Calculated properties

r2SCAN+rVV10 gives Eu₄As₂O [I4/mmm, #139] a Vzz(As) of -5.91 ×10²¹ V/m², an As quadrupolar asymmetry parameter ηQ of 0.00, an abs(CQ) for As of 44.5 MHz, a highest NQR transition frequency for As of 22.2 MHz, a Vzz(O) of 4.36 ×10²¹ V/m² and an O quadrupolar asymmetry parameter ηQ of 0.00.
r²SCAN gives a (11̄1) slab of Rb₆As₂TeSe₃S₄ [P1̄, #2] a surface formation energy of 0.20 J/m^2.
r2SCAN+rVV10 predicts that Sr₂CuAs₂ [C2/m, #12] has a DOS at EF of 0.036 per eV per atom.
r²SCAN predicts that Ti3O3N2 [Cm] (at 300 K) has a 100 × F_cubic/F_harmonic at classical thermal displacements of 13, a four-phonon share of heat-carrying phonon scattering in per cent of 6 and a wave-like tunneling share of κL in percent of 8.
r2SCAN+U+rVV10 gives C₃H₁₁MnNO₈P₂ [P1̄, #2] a mh* along b of 24 mₑ.
HSE gives the aluminum vacancy (V(Al)) in Al₂SbAs [P4̄m2, #115] (remark: further charges may be stable) a zero-phonon line for electron capture in charge state 0 of 0.94 eV, a Franck–Condon relaxation energy on electron trapping by the 0 charge state of 0.41 eV, a ⟨ħω⟩ (e⁻ capture, initial q = 0) of 24 meV, a lower bound on the electron–phonon coupling strength (Huang–Rhys S) for electron capture at defect charge 0 of 17.3, a classical energy barrier to non-radiative electron capture by the defect in charge state 0 of 0.17 eV and a luminescence band maximum for radiative capture of an electron by the defect with charge 0 of 0.53 eV.
r2SCAN+rVV10 shifted to the HSE06 gap predicts that K₅OBr₂Cl [Immm, #71] has a refractive index at 589 nm for light polarized along a of 1.60, a RI at 589 nm (along b) of 1.62 and a refractive index nc at 589 nm of 1.61.
r²SCAN predicts that Y₂MgZn₄Ga₃ [P4̄m2, #115] has a bare Drude plasma energy of 4.72 eV, a smallest principal value of unscreened ħω_p of 4.07 eV, a ħω of the lowest plasmon of 13.57 eV, an αs (opaque sample) of 41 %, a T_vis of a 10 nm film of 22 % and a width of the hyperbolic frequency range of 0.00 eV.
r²SCAN predicts that Ti3Cu [P4/mmm] has a Vzz(Cu) of -2.83 ×10²¹ V/m², a Cu quadrupolar asymmetry parameter ηQ of 0.00, an abs(CQ) for Cu of 15.1 MHz and a highest NQR transition frequency for Cu of 7.53 MHz.
r²SCAN gives NaNpO₂(OH)₂ [P2₁2₁2₁, #19] an elastic constant C44 of 39.9 GPa, an elastic constant C55 of 31.8 GPa and an elastic constant C66 of 29.9 GPa.
GGA-PBEsol gives Heusler MnCo2Si [Fm-3m] (-0.5% biaxial strain in the (001) plane) a lowest ω_opt(Γ) (< 0 if imaginary) of 261.5 cm-1.
r2SCAN with HSE06 band edges predicts that holmium at the gallium position (Ho(Ga)) in GaAl₃N₄ [Cm, #8] (in the growth regime where the defect forms most readily) has an E_f(q = +1, EF = E_VBM) of 1.64 eV and an E_f(q = 0, EF = E_VBM) of 2.01 eV.
HSE gives TiPt₂Ga [P6₃/mmc, #194] a lowest ω_opt(Γ) (< 0 if imaginary) of 43.02 cm-1.
SCAN predicts that AlB2-type tungsten diboride has a mean atomic volume of 8.7 A^3/atom. When WB2 (P6/mmm) is measured, the volume is 8.03 Å³/atom (diffraction).
r²SCAN gives a (100) slab of cubic Laves phase NaPt₂ a surface formation energy of 1.41 J/m^2.
GGA-PBEsol predicts that VRhGe [F4̄3m, #216] has a mean atomic volume of 15.7 A^3/atom.
r²SCAN gives V2SiO5 [Fddd] a net magnetic moment μ of 0.00 Bohr magnetons per atom.
r²SCAN predicts that zinc dioxide [Pa3̄, #205] has an average linear CTE at 1000 K of 11.1 ×10⁻⁶ K⁻¹ and an average linear CTE at 1300 K of 11.2 ×10⁻⁶ K⁻¹.
r²SCAN predicts that hafnium zirconate [P4̄m2, #115] (remark: doubtful: two programs disagree under PBEsol) has a direction-averaged lattice contribution to the thermal conductivity at room temperature of 3.729 W/(m·K), a lattice thermal conductivity κ⊥ (normal to c) at room temperature of 4.046 W/(m·K), a κL along the c axis at room temperature of 3.097 W/(m·K) and an orientation-averaged phonon thermal conductivity at room temperature for isotopically pure material of 3.734 W/(m·K).
r2SCAN+rVV10 gives C12H13ClO [Cc] a C 2p PDOS per atom integrated over occupied states of 2.8, a carbon 2p band centre (filled states only, valence band top at zero) of -5.16 eV, a H 1s PDOS per atom integrated over occupied states of 0.7, a hydrogen 1s band centre (filled states only, valence band top at zero) of -5.59 eV, an O 2p PDOS per atom integrated over occupied states of 4.1 and an oxygen 2p band centre (filled states only, valence band top at zero) of -5.62 eV.
r2SCAN+rVV10 with HSE06 band edges predicts that Aea2 Si2CN4(100) on P-3m1 BaMg2Bi2(0001) has a barrier height for holes going from Si₂CN₄ to BaMg₂Bi₂ of -2.93 eV and a barrier height for electrons going from BaMg₂Bi₂ to Si₂CN₄ of 2.27 eV.
vdW-DF3-opt1 gives silver monoiodide [P3̄m1, #164] a mean atomic volume of 31.2 A^3/atom. As measured, AgI (P6mm) has a volume of 34.45 Å³/atom (diffraction).
r2SCAN+U predicts that lanthanum chromium borate [R32, #155] (at a temperature of 300 K) has a cutoff frequency for 50% of the phonon heat transport in 100 nm grains of 112 cm-1 and a cutoff frequency for 90% of the phonon heat transport in 100 nm grains of 268 cm-1.
r2SCAN+U gives Ag₂CuAlO₄ [P2/m, #10] a mean Bader atomic volume of silver of 16.9 Å3, a mean Bader atomic volume of copper of 7.8 Å3, a mean Bader atomic volume of aluminum of 3.2 Å3 and a mean Bader atomic volume of oxygen of 11.5 Å3.
EAM (force field) predicts that MoNi5 [P-62m] has a Voigt–Reuss–Hill shear modulus of 48.53 GPa, an E_VRH of 131.5 GPa, a C11 of 245.5 GPa, a C12 of 160.0 GPa, a C13 of 74.04 GPa and a C33 of 258.4 GPa.
r2SCAN+U shifted to the HSE06 gap gives CsUF5 [Imma] a refractive index at 589 nm for light polarized along a of 1.47, a RI at 589 nm (along b) of 1.44 and a refractive index nc at 589 nm of 1.47.
r²SCAN predicts that InSi23 [Pm-3n] has a theoretical Eg of 0.00 eV.
r2SCAN + spin-orbit coupling predicts that hole-type charge carriers in cyclopentadienylzirconium tribromide [P1̄, #2] has a Seebeck coefficient at 600 K and a carrier concentration of 1e+18 cm⁻³ of 697 μV K⁻¹, a Seebeck coefficient at 600 K and a carrier concentration of 1e+19 cm⁻³ of 499 μV K⁻¹, a Seebeck coefficient at 600 K and a carrier concentration of 1e+20 cm⁻³ of 302 μV K⁻¹ and a Seebeck coefficient at 600 K and a carrier concentration of 1e+21 cm⁻³ of 110 μV K⁻¹.
G₀W₀@r2SCAN predicts that Ba₈Pt₈MoTe₇O₄₈ [P312, #149] (gap: G0W0) (remark: may be a smaller cell's indirect gap) has a theoretical smallest direct gap from G₀W₀, neglecting the electron–hole interaction of 3.59 eV.
r2SCAN, on the structure from HSEsol, of the electrons alone, at long wavelengths gives Ga₂SnTe [I4̄2d, #122] a r2SCAN refractive index of 3.982 and an optical birefringence from the r2SCAN functional of 0.087.
GGA-PBEsol gives SrAg₄Zn [P6̄m2, #187] (remark: doubtful) a density of states N(E) averaged over approximately EF ± 0.2 eV of 0.459 states/eV per atom.
r²SCAN gives AgCuS₄ [P2/c, #13] an elastic constant C44 of 16.0 GPa, an elastic constant C55 of 33.3 GPa, an elastic constant C66 of 17.6 GPa, an elastic constant C15 of -0.3 GPa, an elastic constant C25 of -4.0 GPa and an elastic constant C35 of -2.4 GPa.